DFT results

According to DFT (r2SCAN), Zn2SiO4 in I-42m, No. 121 (remark: signs depend on the cell's orientation) has a r41 Pockels coefficient of 0.27 pm/V.
At the DFT (r2SCAN) level, the (101) surface of TaBO4 in I41/amd (ending in BO over O) shows a surface LUMO depth below the bulk conduction band minimum of 0.32 eV and a mean of the two principal surface stresses (tension positive) of 3.5 N/m.
At the DFT (r2SCAN) level, L10 ZnPt shows a g(E_F) of 0.21 per eV per atom.
At the r²SCAN+rVV10 level, HfN (100)/Mg2Ge (111) shows a minimum interfacial distance of 2.17 Å and a dipole potential step across the interface of -0.59 eV.
According to r²SCAN+rVV10, ordered Rb0.5K0.5Cl3 in P2/m, No. 10 has an E_above_hull of 32 meV atom⁻¹, a cohesion energy of 2.46 eV atom⁻¹ and a ρ of 2.60 g/cm³.
According to DFT-PBEsol, Fe incorporated on the Ir sublattice (Fe_Ir) in Al3Ir in P42/mnm, No. 136 (on 1 of 8 sublattice sites) has an electronic density of states near the Fermi level (within about 0.4 eV) of 0.272 states/eV per atom.
According to DFT (r2SCAN), GaCr3N(1 1 0) in P-4m2, No. 115 (terminated by half a plane of Cr over CrGaN) has a surface formation energy of 1.88 J m-2.
According to hybrid DFT (HSE06), TiIrGe in P-6m2 has a bulk elastic modulus of 220 GPa.
According to DFT (r2SCAN), CdCu2SiTeS3 in Cm, No. 8 has an E_above_hull of 58 meV atom⁻¹, a cohesion energy of 3.58 eV atom⁻¹, a ρ of 4.83 g/cm³ and a formation energy with SOC of -0.498 eV atom⁻¹.
According to DFT (r2SCAN), Li3Mg2SbS6 in C2/m has an E_above_hull of 16 meV atom⁻¹, a cohesion energy of 3.58 eV atom⁻¹, a ρ of 2.96 g/cm³ and a formation energy with SOC of -1.204 eV atom⁻¹.
According to WC, MgLaCu2 in Fm-3m has a theoretical E_g of 0.00 eV.
According to r²SCAN+rVV10, Ni3Ge (110)/ZnSe (110) has a minimum interfacial distance of 2.27 Å and a dipole potential step across the interface of -0.23 eV.
At the r²SCAN shifted to the HSE06 gap level, Nb2Ni3Se8 in Pbam shows a theoretical optical absorption onset relative to E_g of 0.34 eV, a direct-transition absorption onset at α = 10 × 10⁴ cm⁻¹ of 1.21 eV, an optical absorption coefficient for vertical transitions at a wavelength of 589 nm of 36 per μm and a limiting efficiency of a 0.5-micrometre-thick solar cell based on the direct absorption spectrum of 16.6 %.
According to DFT (r2SCAN), Ni2Mg2Ge in C2/c, No. 15 has a theoretical E_g of 0.00 eV.
At the r²SCAN+DMFT at 600 K with a fixed double counting, paramagnetic level, TiCrC2 in R-3m (double counting: fixed, bands: r2scan, kelvin: 600) shows a paramagnetic DMFT band gap of 0.0 eV, a DFT+DMFT mass enhancement factor of 1.49, a γ_DMFT per f.u. of 6.4 mJ/(mol K²), a DMFT long-time local moment along one axis in the paramagnetic state, maximum over sites of 0.54 μ_B and a largest DMFT instantaneous local moment m_inst along the spin quantisation axis of 1.98 μ_B.
According to GW (G₀W₀@HSE06), AgHg2BSe4 in I-4 has a theoretical minimum vertical gap between the valence and conduction bands of 0.84 eV, a QP weight at the VBM of 0.75 and a quasiparticle renormalization factor Z at the CBM of 0.78.
According to r²SCAN+U, Sn2MnBa3O9 in P-3m1, No. 164 has a gravimetric heat capacity at constant volume (298 K) of 0.364 kJ/(kg K).
In the lab, unstrained CuAu3 (Pm-3m) shows a volume of 15.76 Å³/atom (diffraction). At the EAM (force field) level, CuAu3 in I4/mmm, No. 139 (under biaxial strain of +1.2% in the (100) plane) shows a mean atomic volume of 15.3 Å^3/atom.
Experimentally, TiO2 (phase not stated) has a band gap of 3.03 eV (0 K). According to hybrid DFT (HSE06), cubic TiO2 in Fm-3m, No. 225 has a theoretical E_g of 2.64 eV.
At the DFT (r2SCAN) level, filled skutterudite InCo4Sb12 shows a DOS at the Fermi level (SOC included) of 0.40 per eV per atom.
At the DFT (r2SCAN) level, Pu2NpCa3N6 in C2/m, No. 12 shows an average atomic basin volume of calcium from Bader analysis of 12.4 Å3, an average atomic basin volume of neptunium from Bader analysis of 16.4 Å3, an average atomic basin volume of plutonium from Bader analysis of 17.3 Å3 and an average atomic basin volume of nitrogen from Bader analysis of 15.5 Å3.
At the PBEsol+DMFT level, a neutral Se vacancy (site 7 of 8) in TiSn2PtSe8 in P3m1 (36-atom cell) shows a largest local d moment surviving at long times in the paramagnet of 0.039 μ_B and a largest instantaneous d-electron local moment of 1.446 μ_B.
According to DFT (r2SCAN), InCdBiCl6 in P312 has a mean atomic volume of 32.0 Å^3/atom.
According to r²SCAN+rVV10, CdBiTlCl6 in P-31c, No. 163 has an energy separation between the two highest valence bands of 0.22 eV.
According to r²SCAN+rVV10, NiCaSr in P21/m, No. 11 has a stiffness coefficient c44 of 1.7 GPa, a stiffness coefficient c55 of 12.6 GPa, a stiffness coefficient c66 of 22.1 GPa, a stiffness coefficient c15 of -3.3 GPa, a stiffness coefficient c25 of 1.9 GPa and a stiffness coefficient c35 of 1.0 GPa.
According to the study of doping limits (r²SCAN, against HSE06's band edges), InScRb2Se4 in R-3m, No. 166 has an E_F − E_V at the p-type doping limit of 0.24 eV, a CBM energy minus n-type Fermi-level pinning energy of 0.66 eV and a larger of the n-type and p-type doping limits of 0.66 eV.
At the DFT (r2SCAN) level, BaBr2·2H2O in C2/c, No. 15 shows a stiffness coefficient c46 of 1.0 GPa.
According to HSE12s, Cd incorporated on the Pd sublattice (Cd_Pd) (site 3 of 3) in Pd5PtGeSi2 in Amm2, No. 38 (on 1 of 20 sublattice sites) has an electronic density of states near the Fermi level (within about 0.4 eV) of 0.153 states/eV per atom.
According to DFT (r2SCAN), AgPt3Ba2Si4 in P-4m2, No. 115 has a Ba 5d partial density of states at the Fermi level per eV per Ba atom of 0.52, a Pt 5d partial density of states at the Fermi level per eV per Pt atom of 0.29, an Ag 4d partial density of states at the Fermi level per eV per Ag atom of 0.12 and a Si 3p partial density of states at the Fermi level per eV per Si atom of 0.58.
At the DFT (r2SCAN) level, MgCuKS2 in P2/c, No. 13 shows an E_above_hull of 21 meV atom⁻¹, a cohesion energy of 3.65 eV atom⁻¹ and a ρ of 2.69 g/cm³.
According to DFT (r2SCAN), RbBF4 in Cmcm, No. 63 has a non-SOC r2SCAN band gap of 8.44 eV.
According to r²SCAN+rVV10, MgF2 (110)/RbLaO2 (0001) has a work of interfacial separation of 0.207 J m-2, a minimum interfacial distance of 2.84 Å and a dipole potential step across the interface of 0.643 eV.